Simulation summary

Ca3Ge4Re4 in I-43m, #217; PBEsol; atomic volume 21 Å³ per atom
Ba4GaZn in P4/mmm, #123; r2SCAN+rVV10; volume-normalized absorption cross section of a small nanosphere in water (400–700 nm) 36 μm²/μm³; volume-normalized absorption cross section of a small nanosphere in water (700–1350 nm) 8.4 μm²/μm³
Bi2Ge2Se5 in P-3m1, #164; r2SCAN+rVV10; convex hull distance ΔE_hull 41 meV/atom; cohesive energy 3.28 eV per atom; ρ 6.83 g/cc; formation energy E_f calculated with spin–orbit coupling (SOC) -0.254 eV per atom
Y(0001) on a MoB(112) substrate; r2SCAN+rVV10; work of separation W_sep 3.65 J m⁻²; effective work of adhesion min(W_sep, 2γ_metal) 2.42 J m⁻²; θc 0 degrees; interfacial spacing d 2.00 Å
Li4TaNb3O12 in R3; r2SCAN; average QTAIM charge of Li 0.91 e; average QTAIM charge of Ta 3.02 e; average QTAIM charge of Nb 2.88 e; average QTAIM charge of O -1.27 e
low-temperature argyrodite Ag8Se6Sn; r2SCAN, corrected for spin-orbit coupling (remark: it relaxed far from the starting structure); theoretical minimum direct band gap 0.35 eV [measured: band gap = 0.83 eV (optical absorption edge)]
C4Hf5N in Immm, #71, isolated Si impurity; r2SCAN (remark: it replaces C); solution energy referenced to the solute chemical potential at saturation 3.17 eV; ΔV on adding the solute 11.7 Å³ per solute atom
Ba2AsTe4 in P21/m; r2SCAN+rVV10; average QTAIM charge of Ba 1.40 e; average QTAIM charge of As -0.07 e; average QTAIM charge of Te -0.68 e
Bi3Pd in P-3m1, #164; r2SCAN; compression modulus 66 GPa
MgNi2Pd3 in P-3m1, #164; PET-OMat-S (machine-learned potential); lowest ω_opt(Γ) (< 0 if imaginary) 82.03 cm-1
MgO in Fm-3m, #225, Al_Mg–Al_Mg pair; r2SCAN; Eb for (Al_Mg-Al_Mg)^{+2} from Al_Mg^{+1} + Al_Mg^{+1} (positive means attraction) -0.39 eV
hexagonal Laves phase Ir2Mg, V_Ir^{0} (6-fold site), 36-atom host supercell; r2SCAN; DOS within ~0.4 eV of EF 0.724 states/eV per atom
CaSnSr in F-43m, #216, (110) surface plane, 10.9-Å-thick slab; HSE06; theoretical electronic band gap 0.8 eV
Ti3IrCu2 in Cmmm; r2SCAN; Ti 3d electron count per atom (filled states) 2.9; occupied Ti 3d band centre relative to EF -2.15 eV; Ir 5d electron count per atom (filled states) 8.0; occupied Ir 5d band centre relative to EF -3.75 eV; Cu 3d electron count per atom (filled states) 9.6; occupied Cu 3d band centre relative to EF -3.58 eV
O5Ta2 in C2/m, #12, (010) surface plane, outermost layer O5Ta2, subsurface O5Ta2; r2SCAN; surface energy per unit area 0.9 J m⁻²
FeSiTi in Pnma, #62; r2SCAN; enthalpy of formation -0.6 eV per atom
BaF6Mn2 in P-31m, #162; r2SCAN+U; average QTAIM atomic volume of Ba 26.5 Å3; average QTAIM atomic volume of Mn 10.0 Å3; average QTAIM atomic volume of F 16.9 Å3
BaHSb in R3m, #160; RPA@r2SCAN; enthalpy of formation -0.7 eV per atom
Rh5PdZn6 in Cmmm; r2SCAN; unscreened plasma frequency 6.02 eV; root-mean-square Fermi velocity 6.63 ×10⁵ m/s; product of resistivity and mean free path 9.50 ×10⁻¹⁶ Ω m²; plasma frequency along the direction where it is lowest 5.71 eV; maximum plasma frequency 6.35 eV; ρ × λ (best axis) 8.73 ×10⁻¹⁶ Ω m²
Sr2AuCu in P21/m, (010) surface, 8.9 Å film; vdW-DF; surface energy per unit area 0.7 J m⁻²
Cl2GdI in C2/m, #12; r2SCAN+rVV10; net spin moment 0.0 μB/atom
In3La3Rh2 in C2/m, #12; r2SCAN; ħω_p 2.9 eV; r.m.s. band velocity at the Fermi level 0.41 ×10⁶ m/s; N_↑(EF) + N_↓(EF) 0.49 per eV per atom; electron-phonon coupling parameter λep 0.46; transport electron-phonon coupling constant 0.47; energy below which phonons contribute 50% of the transport coupling constant λtr 9.2 meV
Ti4GaC2S in P-6m2; MACE-MPA-0 (machine-learned potential); compression modulus 159 GPa
AlCa2InSe5 in Cmc2_1, #36; HSE06; theoretical minimum direct band gap 2.20 eV; theoretical band gap including spin-orbit coupling 2.13 eV
In2Ni4Sb2Ti3Zr in C2, #5; r2SCAN+rVV10 (remark: doubtful: it includes the strain energy of another functional's geometry); enthalpy of formation -0.6 eV per atom
Ti4GeSi7 in I212121; r2SCAN; S11 at 0 K 3.25 1/TPa; S22 at 0 K 2.67 1/TPa; S33 at 0 K 3.37 1/TPa; S12 at 0 K -0.19 1/TPa; S13 at 0 K -0.14 1/TPa; S23 at 0 K -0.72 1/TPa
Br2ClIn2Rb in I4/mmm, #139; HSE06; C13 7.20 GPa; C33 31.81 GPa; C44 2.85 GPa; Poisson's ratio from the Hill-averaged bulk and shear moduli 0.337
Ga2I4KTl in P2/m, #10; r2SCAN+rVV10; electron band mass 0.32 m_0
Ag5LaSe4 in C2/m, #12; PET-OMAD-S (machine-learned potential) (remark: without LO-TO splitting); highest-frequency Γ mode without LO–TO splitting 175 cm-1
GeO6Sc2Zn in R3, #146; r2SCAN; largest longitudinal piezoelectric stress constant 2.98 C/m²; largest longitudinal piezoelectric charge coefficient 12.9 pC/N; maximum shear piezoelectric coefficient d 11.1 pC/N; abs(dh) 16.9 pC/N; maximum g33 over all directions 49.6 mV m/N; max. thickness-mode k² 16.8 %
Cs2S4Zn3 in Ibam, #72, (001) surface plane; r2SCAN; VBM depth below vacuum 2.6 eV
CoIr2La8Rh in P2/m, #10, 193Ir Mössbauer spectroscopy; r2SCAN; Ir IS vs. Ir metal 3.74 mm/s